compound	space group	case	functional	remark	result	experiment
SrCl$_{2}$(111)/LaSeF(0001) heterojunction	-	-	r2SCAN+rVV10 with HSE06 band edges	-	barrier height for holes going from the film to the substrate -3.13 eV; barrier height for electrons going from the substrate to the film 1.07 eV	-
C$_{12}$H$_{10}$BiBr$_{3}$N$_{2}$	P$\bar{1}$	-	r2SCAN+rVV10 shifted to the HSE06 gap	-	direct absorption edge (α = 1 μm⁻¹) 3.08 eV; calculated optical absorption onset relative to E$_{g}$ 0.12 eV; direct absorption edge (α = 10 μm⁻¹) 3.25 eV; direct-transition absorption coefficient α(589 nm) 0.00 per μm; limiting efficiency of a 0.5-micrometre-thick solar cell based on the direct absorption spectrum 3.5 %	-
Zr$_{2}$VC$_{2}$N	I4/mmm	-	PBEsol	-	frequency of the lowest Γ-point optical mode (negative values denote imaginary frequencies) -150.0 cm-1	-
RbAuS$_{3}$	C2/c	-	Boltzmann equation in r2SCAN+rVV10	-	r2SCAN BTE coherent share of κ$_{lat}$ at room temperature 25.48 %; lattice thermal conductivity anisotropy ratio κ$_{max}$/κ$_{min}$ at room temperature (BTE, r2SCAN) 2.91; smallest principal value of the lattice thermal conductivity tensor at room temperature from the Boltzmann transport equation with r²SCAN 0.34 W/(m·K); mean fractional phonon linewidth at room temperature from r²SCAN Boltzmann transport calculations 7.25 %; r2SCAN BTE lattice thermal conductivity at room temperature, averaged over x, y and z 0.57 W/(m·K)	-
Y$_{6}$Se$_{3}$S$_{2}$	C2/m	-	HSE06	-	calculated VBM–CBM gap 0.00 eV	-
LaZnSiSb	Cmcm	-	r2SCAN+rVV10	-	volume per atom 26.7 Å³ per atom	-
K5NpF9	Cmc21	-	r2SCAN+U	-	total magnetic moment per atom 0.20 μB/atom	-
interface of Si$_{1-x}$Ge$_{x}$ (x = 0.5625) with Si$_{1-x}$Ge$_{x}$ (x = 0.28125), strained to Si$_{0.71875}$Ge$_{0.28125}$ (001)	-	-	HSE06 + SOC	-	barrier height for electrons going from the first layer to the second layer -0.147 eV; barrier height for holes going from the first layer to the second layer 0.290 eV; calculated E$_{g}$(first layer) 0.868 eV; calculated E$_{g}$(second layer) 1.01 eV	-
Co$_{3}$NiAlGe$_{3}$	R3	-	r2SCAN	-	volume per atom 12.0 Å³ per atom	-
Ba$_{2}$LaRh	P4/nmm	-	r2SCAN+rVV10, with independent particles	-	Im(ñ) of the film at 248 nm 1.57; refractive index n of the film at 248 nm 1.08	-
BaMo$_{3}$O$_{10}$	P2$_{1}$/c	lanthanum at the barium position	r2SCAN with HSE06 band edges	further charges may be stable	0–0 transition energy for hole capture starting from charge state 0 3.21 eV; structural relaxation energy after a defect of charge 0 captures a hole 0.80 eV; mean phonon energy of the q → q + 1 hole-capture transition with q = 0 83 meV; crossing-point barrier for nonradiative multiphonon hole capture by the center in charge state 0 1.83 eV; luminescence peak if a centre of charge 0 captures a hole radiatively 2.42 eV; emission FWHM at room temperature for hole capture in charge state 0 0.63 eV	-
Yb(SeO$_{3}$)F	P$\bar{1}$	-	r2SCAN	-	size of the spin moment per ytterbium atom with spin-orbit interaction included 0.87 Bohr magnetons	-
SrCu$_{2}$GeSe$_{4}$	Ama2	lanthanum at the strontium position, at the allowed chemical potentials that minimize its formation energy	r2SCAN with HSE06 band edges	-	defect formation enthalpy with the Fermi energy at midgap 0.69 eV	-
TaW$_{5}$Rh$_{2}$	P$\bar{4}$m2	-	MACE-MPA-0 (machine-learned potential)	-	C$_{44}$ 84.40 GPa; Poisson's ratio (Voigt–Reuss–Hill average) 0.350; polycrystalline P-wave velocity 5.138 km s⁻¹; speed of sound (shear waves, polycrystal) 2.465 km s⁻¹; θ$_{D}$^el 330.2 K	-
C$_{12}$H$_{8}$B$_{2}$I$_{2}$	C2/m	-	r2SCAN+rVV10	-	formation energy relative to the convex hull 131 meV per atom; E$_{coh}$ 5.27 eV per atom; density 2.39 g/cc; ΔE$_{f}$ with SOC 0.009 eV per atom	-
YMg$_{2}$Cr$_{3}$S$_{8}$	R$\bar{3}$m	-	HSE06	-	calculated direct gap E$_{g}$^dir 2.72 eV	-
Al8Se	I4/mmm	-	r2SCAN, from the optical spectrum	-	intraband plasma frequency 9.05 eV	-
O3-CoO$_{2}$	-	-	rVV10	-	volume per atom 10.1 Å³ per atom	CoO2 (Cm): volume 10.12 Å³/atom (diffraction)
alpha-WO$_{3}$	P4/nmm	-	r2SCAN	-	formation energy relative to the convex hull 10 meV per atom; E$_{coh}$ 6.43 eV per atom; density 6.90 g/cc; ΔE$_{f}$ with SOC -2.288 eV per atom	WO3 (P21/c): cohesive energy 2439.8 kJ/mol (enthalpy of atomisation at 298.15 K), density 7.27 g/cm³ (X-ray density); WO3 (monoclinic, P21/c): formation enthalpy -842.7 kJ/mol, or -2.184 eV/atom (298 K)
NbAl$_{12}$	Im$\bar{3}$	-	r2SCAN	metallic, and in good metals electrons carry most of the heat	bulk-to-shear modulus ratio 3.02; longitudinal speed of sound 6.17 km s⁻¹; sound velocity v$_{T}$ (shear mode) 2.95 km s⁻¹; mean sound velocity v$_{m}$ 3.32 km s⁻¹; Debye temperature θ$_{D}$ 384 K; κ$_{min}$ 1.0 W/(m·K)	-
CaVP2O7	P-1	-	r2SCAN+U	-	electron effective mass at 16° from [1$\bar{1}$$\bar{1}$] 0.52 mₑ; electron effective mass at 25° from [101] 0.54 mₑ; electron effective mass at 16° from the b axis 0.63 mₑ	-
WIrPt	Imm2	-	r2SCAN	-	ε$_{2}$^inter(0.5 eV) 23; ε$_{2}$^inter(0.75 eV) 32; ε$_{2}$^inter(1 eV) 29; ε$_{2}$^inter(1.25 eV) 32; ε$_{2}$^inter(1.5 eV) 37; ε$_{2}$^inter(2 eV) 33	-
ordered Al$_{0.5}$Ga$_{0.5}$N	P3m1	[0001] axis strained by +2.4%, remaining dimensions unchanged	PBEsol	-	calculated minimum direct energy gap 2.569 eV	-
C12H17NOZn	P-1	-	r2SCAN+rVV10	-	electric field gradient V$_{zz}$ at N 4.69 ×10²¹ V/m²; (V$_{xx}$ − V$_{yy}$)/V$_{zz}$ at the N site 0.58; modulus of the nitrogen nuclear quadrupole coupling e²Qq/h 2.32 MHz; highest N NQR frequency 2.07 MHz; electric field gradient V$_{zz}$ at Zn -17.0 ×10²¹ V/m²; (V$_{xx}$ − V$_{yy}$)/V$_{zz}$ at the Zn site 0.36	-